Calculated properties

Calculations on HfPdPt6 (P4/mmm) with DFT-r2SCAN yield a field gradient's asymmetry (Hf) of 0.00, a field gradient Vzz (Pd) of -3.37 ×10²¹ V/m² and a field gradient's asymmetry (Pd) of 0.00.
Calculations on Pd(111) [Fm-3m] grown on InBO3(10-11) [R-3c] with r2SCAN+rVV10 (remark: this method failed a lab check: work of separation) yield a work of separation of 1.17 J/m².
Calculations on Fe2O3 (C2/m) with r2SCAN+U yield a volume of 11 Å³/atom. As measured, Fe2O3 (R-3c) has a volume of 10.06 Å³/atom (diffraction).
With r2SCAN+rVV10, we obtain for CsHg2Br (P2_1/m) a hole mass (along b) of 0.48 m_e, a hole mass (at 10° from a) of 0.79 m_e and a hole mass (at 10° from the normal to the ab plane) of 8.1 m_e.
Calculations on ZrSnPtS6 (P3m1) (under +2.25% shear between [11-20] and [1-100]) with LDA (VWN) yield a calculated band gap of 0.4 eV.
With DFT-r2SCAN, we obtain for Sc6PdAg5 (Cmmm) a mean Bader charge (Sc) of 1.56 e, a mean Bader charge (Pd) of -1.89 e and a mean Bader charge (Ag) of -1.49 e.
With DFT-r2SCAN, we obtain for CaAgGa2Al (I-4m2) a states at the Fermi level of 0.35 per eV per atom.
With r2SCAN+U+rVV10, we obtain for VF4 (P2_1/c) a bulk modulus of 29 GPa.
Calculations on TlInTeO6 (P321) with DFT-HSE06 yield a calculated least direct gap of 1.89 eV and a calculated band gap with spin-orbit coupling of 1.89 eV.
With DFT-PBEsol, we obtain for the (10-10) surface of La3CoAl3Sn2 (P-62m) (19.2 Å film) a work function of 3.2 eV.
Calculations on C14H30O22S2Zn (P-1) with r2SCAN+rVV10 yield a quadrupole coupling size (S) of 3.52 MHz and a highest NQR line (S) of 1.87 MHz.
With DFT-r2SCAN, we obtain for Am2(CN2)Cl2 (C2/m) an electron density of states mass of 0.91 m_e, an effective density of conduction states at 300 K of 2.2e+19 per cm³, a distance to the next conduction band of its spin of 0.27 eV, a distance to the conduction bottom of the other spin of 0.42 eV, a hole mass of 2.9 m_e and a hole density of states mass of 2.6 m_e.